hexagonal Y3Au2CuAl3 [P-62m] / DFT (r2SCAN) / formation energy -0.78 eV per atom
trigonal Ba3Sc2ZrO9 [P-3m1] / DFT (LDA) (remark: doubtful: it includes the strain energy of another functional's geometry) / formation energy -3.37 eV per atom
hexagonal CaGaSi [P6_3/mmc] / DFT (r2SCAN) / formation energy -0.54 eV per atom
Cu8RhB8C31N32 [P1] / DFT (r2SCAN) / formation energy 0.25 eV per atom
trigonal Cs3Ca2CdCl9 [P-3m1] / r²SCAN+rVV10 / formation energy -2.42 eV per atom
orthorhombic Cd4OS3 [Pmn2_1] / DFT (r2SCAN) / formation energy -0.88 eV per atom
monoclinic CsRb2GaO3 [C2/m] / DFT (r2SCAN) / formation energy -1.72 eV per atom
tetragonal Sc3HfRh4SbTe3 [P-42m] / r²SCAN+rVV10 / formation energy -1.15 eV per atom
PtGe [P4/nmm] / optB88-vdW / formation energy -0.29 eV per atom; vs lab value: PtGe (Pnma): formation enthalpy -90.79 kJ/mol, or -0.4705 eV/atom (direct synthesis calorimetry)
orthorhombic Sr3LaMn4O12 [Pmm2] / r²SCAN+U / formation energy -2.67 eV per atom
rhombohedral Co4PtMn3 [R3m] / DFT (PBEsol) (remark: doubtful) / formation energy 0.09 eV per atom
Y4ScIn2 [R-3m] / DFT (r2SCAN) / formation energy -0.33 eV per atom
hexagonal molybdenum monocarbide (MoC) [P6_3/mmc] / DFT (PBEsol) / formation energy 0.01 eV per atom; vs lab value: MoC (phase not stated): formation enthalpy -2 kcal/mol (298 K)
orthorhombic Li2Pd3O4 [Immm] / hybrid DFT (HSE06) / formation energy -1.01 eV per atom
rhombohedral KNiAsO4 [R-3] / r²SCAN+U / formation energy -1.68 eV per atom
hexagonal Ni3In2Ge [P6/mmm] / OFR2 / formation energy -0.20 eV per atom
monoclinic YScCu4 [C2/m] / PET-OMat-S (machine-learned potential) / formation energy -0.21 eV per atom
wurtzite magnesium telluride / r²SCAN+D3 / formation energy -1.04 eV per atom; vs lab value: formation enthalpy -208 kJ/mol, or -1.08 eV/atom (wurtzite (B4), 298 K)
tetragonal Ag2HgSnSe4 [I-42m] / DFT (r2SCAN) / formation energy -0.29 eV per atom
monoclinic CuIrO2 [Cm], non-spin-polarized / DFT (r2SCAN) / formation energy -0.62 eV per atom
cubic Hf3VN [Pm-3m] / r²SCAN+rVV10 / formation energy -0.76 eV per atom
Ti4GaSn [C2/m] / DFT (r2SCAN) / formation energy -0.36 eV per atom
Co2Mn3O8 [Pmn21] / r²SCAN+U / formation energy -1.72 eV per atom
VMoC [Pmn21] / DFT (r2SCAN) / formation energy -0.38 eV per atom
MnNiRhGa [F-43m] / DFT (r2SCAN) / formation energy -0.53 eV per atom
monoclinic InAl2GaAsBi3 [Pm] / DFT (PBEsol) / formation energy 0.02 eV per atom
KIO3 [R3c] / DFT (r2SCAN) / formation energy -0.99 eV per atom; vs lab value: KIO3 (P1): formation enthalpy -508 kJ/mol (298 K)
hexagonal LuReC2 [P6_3/mmc] / DFT (r2SCAN) / formation energy -0.31 eV per atom
rhombohedral NaY2F7 [R-3m] / DFT (r2SCAN) / formation energy -4.14 eV per atom
V6WMo5 [Immm] / DFT (r2SCAN) / formation energy -0.12 eV per atom
orthorhombic Fr2GeAs2 [Ibam] / r²SCAN+rVV10 / formation energy -0.52 eV per atom
CsAsH [C2/m] / r²SCAN+rVV10 / formation energy -0.43 eV per atom